formula; symmetry; experimental value; functional; result
Cs6PbCl8; R-3; -; HSE06; "computed direct gap E_g^dir 5.45 eV; computed E_gap with SO coupling 4.61 eV; computed min. direct gap (incl. SOC) 4.64 eV"
KAg2BiF8; P-1; -; r2SCAN; "computed direct gap E_g^dir 1.28 eV; computed E_gap with SO coupling 1.14 eV"
C4H9FNO3P; P2_12_12_1; -; HSE06; "computed direct gap E_g^dir 7.43 eV; computed E_gap with SO coupling 7.43 eV"
K4InO3; P-1; -; HSE06; "computed direct gap E_g^dir 2.73 eV; computed E_gap with SO coupling 2.64 eV"
HfZr2SnO8; P2; -; HSE06; computed direct gap E_g^dir 5.38 eV
C12H10AgN5O3; P-1; -; HSE06; "computed direct gap E_g^dir 3.91 eV; computed E_gap with SO coupling 3.86 eV"
AcCuOS; P4/nmm; -; HSE06; "computed direct gap E_g^dir 2.82 eV; computed E_gap with SO coupling 2.78 eV"
La3Bi5O8I4Cl4; Cmm2; -; HSE06; computed direct gap E_g^dir 3.12 eV
Cd2ZnSe3; Cmc21; Cd2ZnSe3 (alloy, P63mc): band gap = 1.99 eV (295 K, photoluminescence); HSE06; computed direct gap E_g^dir 1.78 eV
KTlGa2I4; P2/m; -; HSE06; "computed direct gap E_g^dir 2.38 eV; computed E_gap with SO coupling 2.13 eV; computed min. direct gap (incl. SOC) 2.13 eV"
CrSbSe; P213; -; r2SCAN; "computed direct gap E_g^dir 1.12 eV; computed E_gap with SO coupling 0.69 eV"
MgAu2HfS4; P2/m; -; HSE06; "computed direct gap E_g^dir 1.65 eV; ρ_calc 6.65 g/cc; energy relative to competing phases 62 meV per atom"
Sn3O4; P2_1/c; -; r²SCAN+rVV10; computed direct gap E_g^dir 2.37 eV
RaGe2O5; P-1; -; HSE06; "computed direct gap E_g^dir 4.65 eV; computed E_gap with SO coupling 4.53 eV; ρ_calc 6.61 g/cc; energy relative to competing phases 95 meV per atom"
K4W2OCl10; I4/mmm; -; HSE06; computed direct gap E_g^dir 1.81 eV
Zn2Si2SbAs3; C2; -; HSE06; "computed direct gap E_g^dir 1.38 eV; computed E_gap with SO coupling 1.28 eV; computed min. direct gap (incl. SOC) 1.28 eV"